Computed values

DFT (r2SCAN) predicts that tetragonal Sc2Sb (scandium antimonide) (P4/nmm) has an atomic volume of 23.2 Å³ per atom. Experiment gives Sc2Sb (P4/nmm) a volume of 23.09 Å³/atom (293 K, diffraction). DFT (r2SCAN) gives monoclinic ZrMnZn11 intermetallic (C2/m) a density of states at the Fermi level of 0.25 per eV per atom. DFT (PBEsol) gives Y4SeS5 (P-1) a static relative permittivity of 16.7. r2SCAN+rVV10 with HSE06 band edges predicts that manganese incorporated on the platinum sublattice (Mn_Pt) in 1T-platinum disulphide has a luminescence band width at 300 K for capture of a hole by the defect with charge -1 of 0.21 eV. DFT (r2SCAN) gives 2H-YCuO2(21-30) surface (P6_3/mmc) (top layer CuO2, then 2 Y, from the bulk band edges) a conduction band minimum below the vacuum level of 1.49 eV. r2SCANh predicts that orthorhombic Cu2HgSiTe2Se2 (Fmm2) has a ΔEf of -0.29 eV atom⁻¹. rVV10 gives phosphorus incorporated on the sulfur sublattice (P_S) (site 4 of 8) in triclinic Ta2WSnS8 (tantalum tungsten tin sulfide) (P1) (site fraction 1/16) a mean density of states in a window of roughly ±0.4 eV centred on EF of 0.322 states/eV per atom. r2SCAN+rVV10 predicts that tetragonal Ag2CuTaTe4 (silver copper tantalum telluride) (P-42m) has an Ag RMS displacement per axis at 298 K of 0.150 Å, a Cu RMS displacement per axis at 298 K of 0.135 Å, a Ta RMS displacement per axis at 298 K of 0.102 Å and a Te RMS displacement per axis at 298 K of 0.126 Å. DFT (r2SCAN) gives Ga2Al4AsBi5 (P3m1) a density of 6.205 g/cm3, an average nearest-neighbor distance of 2.675 Å, a unit cell dimension a of 4.420 Å, a c-axis length of 21.63 Å and a ⟨dNN⟩ (Bi site, 4-fold coordination) of 2.730 Å. r2SCAN+rVV10 gives C10H14N2O4S (P-1) a mean Bader effective charge QB of C of 0.58 e, a mean Bader effective charge QB of H of 0.08 e, a mean Bader effective charge QB of O of -1.19 e, a mean Bader effective charge QB of N of -1.32 e and a mean Bader effective charge QB of S of 0.40 e. BEEF-vdW predicts that alpha-scandium has a bulk modulus of 54 GPa. In experiments on Sc (P63/mmc), the bulk modulus is 56.6 GPa (hexagonal). r2SCAN+rVV10 gives K2Ag2Te3 (Cmcm) a N_4d(EF) of Ag in states/(eV·Ag atom) of 0.021, a N_5s(EF) of Te in states/(eV·Te atom) of 0.010 and a N_5p(EF) of Te in states/(eV·Te atom) of 0.14.